{"compound": "Sc2ZnO4", "space_group": "R3m", "method": "MACE-MPA-0 (machine-learned potential)", "incompressibility [GPa]": 147}
{"compound": "TiVO4", "space_group": "Pmn21", "method": "PBEsol+DMFT", "highest long-lived on-site d-electron moment in the paramagnetic (PM) phase [μ_B]": 0.772, "largest unscreened (instantaneous) d-shell local moment [μ_B]": 1.582, "quasi-particle mass in units of the bare band mass": 2.323}
{"compound": "Nb5Te4", "space_group": "I4/m", "observed": "volume 21.63 Å³/atom (diffraction)", "method": "r²SCAN", "V/N [Å³ per atom]": 22.1}
{"compound": "zinc-blende cadmium telluride", "space_group": "F-43m", "system": "As(Te)–H(i) center", "method": "HSE06", "remark": "the host may rearrange around As_Te(+1)", "pair binding energy for Fermi energy at the valence band edge (> 0 is attractive) [eV]": 0.76}
{"compound": "Rb2EuBr4", "space_group": "Pbam", "method": "r2SCAN+rVV10", "energy above the convex hull [meV atom⁻¹]": 17, "E_coh per atom [eV per atom]": 3.56, "crystallographic density Dx [g/cm³]": 4.02}
{"compound": "a-Al20La20O60", "system": "Fe(Al) defect, mean across sites", "method": "HSE06", "remark": "this method failed its lab check; a learned potential made the glass", "effective Hubbard correlation energy U of the defect in the 0 charge state [eV]": 2.39, "effective Hubbard correlation energy U of the defect in the -1 charge state [eV]": 1.54}
{"compound": "MnInCr2O6", "space_group": "P1", "method": "r2SCAN+U", "electric field gradient (EFG) Vzz at manganese nuclei [×10²¹ V/m²]": -6.13, "(Vxx − Vyy)/Vzz at the Mn site": 0.28, "modulus of the manganese nuclear quadrupole coupling e²Qq/h [MHz]": 48.9, "highest nuclear quadrupole resonance frequency of manganese [MHz]": 14.5, "electric field gradient (EFG) Vzz at indium nuclei [×10²¹ V/m²]": 8.31, "(Vxx − Vyy)/Vzz at the In site": 0.94}
{"compound": "a-HfO2-Al2O3-La2O3-TiO2 (molar ratio 60.4:15.7:10.1:13.8)", "method": "r2SCAN+rVV10", "remark": "a learned potential made the glass", "Cahill–Pohl κ_min at room temperature [W/m·K]": 0.94, "high-temperature k_min from the Cahill model [W/m·K]": 1.1, "longitudinal speed of sound [km/s]": 5.05, "transverse sound speed cT [km/s]": 2.65}
{"compound": "Zr2Ni4ZnAl", "space_group": "P-3m1", "method": "r²SCAN", "ε′(633 nm)": 1.4, "imaginary part of the dielectric function at 633 nm": 14}
{"compound": "C4H14Cl2N2Pd", "space_group": "P21/c", "method": "r2SCAN+rVV10", "electron effective mass along [100] [m₀]": 1.9}
{"compound": "Gd3C", "space_group": "Immm", "method": "r²SCAN", "ΔHf [eV per atom]": -0.22}
{"compound": "Sr2CaPt4In3", "space_group": "P-4m2", "method": "r²SCAN", "density of states at the Fermi energy including spin-orbit interaction [per eV per atom]": 0.52}
{"compound": "RbLiTe", "space_group": "P4/nmm", "method": "PET-OMat-S (machine-learned potential)", "Hill-averaged shear modulus GH [GPa]": 10.53, "VRH-averaged elastic modulus E [GPa]": 26.34, "elastic stiffness c11 [GPa]": 34.27, "elastic stiffness c12 [GPa]": 9.10, "elastic stiffness c13 [GPa]": 11.29, "elastic stiffness c33 [GPa]": 27.14}
{"compound": "MgHg2Te3", "space_group": "Cmc21", "method": "r2SCAN+rVV10", "vibrational Helmholtz energy A_vib at 50 K [meV atom⁻¹]": 17, "vibrational Helmholtz energy A_vib at 100 K [meV atom⁻¹]": 7, "vibrational Helmholtz energy A_vib at 200 K [meV atom⁻¹]": -27, "vibrational Helmholtz energy A_vib at 298 K [meV atom⁻¹]": -72, "vibrational Helmholtz energy A_vib at 600 K [meV atom⁻¹]": -255, "vibrational Helmholtz energy A_vib at 1000 K [meV atom⁻¹]": -558}
{"compound": "Pd4Zn3", "space_group": "R-3", "method": "r²SCAN", "reflectance at 450 nm [%]": 52, "reflectance at 550 nm [%]": 56, "reflectance at 633 nm [%]": 59, "reflectance at 650 nm [%]": 60}
{"compound": "Na4Ag", "space_group": "I41/a", "method": "r²SCAN", "Fermi-level density of states [per eV per atom]": 0.37}
{"compound": "LiPrGe", "space_group": "P-62m", "method": "r²SCAN", "electric field gradient (EFG) Vzz at lithium nuclei [×10²¹ V/m²]": 0.05, "(Vxx − Vyy)/Vzz at the Li site": 0.51, "modulus of the lithium nuclear quadrupole coupling e²Qq/h [MHz]": 0.048, "highest nuclear quadrupole resonance frequency of lithium [MHz]": 0.025}
{"compound": "Sc3Cu4Si4", "space_group": "Immm", "method": "r²SCAN", "ħω_max [meV]": 52}
{"compound": "BaSrSeSO8", "space_group": "P3m1", "system": "(10-10) biaxial strain, ε = -0.5%", "method": "r²SCAN", "lowest zone-center optical phonon frequency (negative if imaginary) [cm-1]": -63.12, "average high-frequency dielectric constant": 2.441, "zero-frequency electronic refractive index (directional average)": 1.562}
{"compound": "La4CAs", "space_group": "C2/c", "method": "r²SCAN", "Fermi-level density of states [per eV per atom]": 0.74}
{"compound": "Au2AgAl", "space_group": "I4/mmm", "method": "r²SCAN", "ρλ along the worst axis [×10⁻¹⁶ Ω m²]": 8.97}
{"compound": "Co15Ni2Pd", "space_group": "P-31m", "method": "r²SCAN", "calculated VBM–CBM gap [eV]": 0.00}
{"compound": "MgTa2O6", "space_group": "C2/m", "system": "no spin", "method": "r²SCAN", "ΔHf [eV per atom]": -2.85}
{"compound": "FeNi3 (111)/TaSi2 (0001)", "method": "r2SCAN+rVV10", "interfacial work of separation [J/m^2]": 4.75, "shortest distance across the interface [Å]": 2.28, "contact potential difference V_CPD [eV]": 1.03}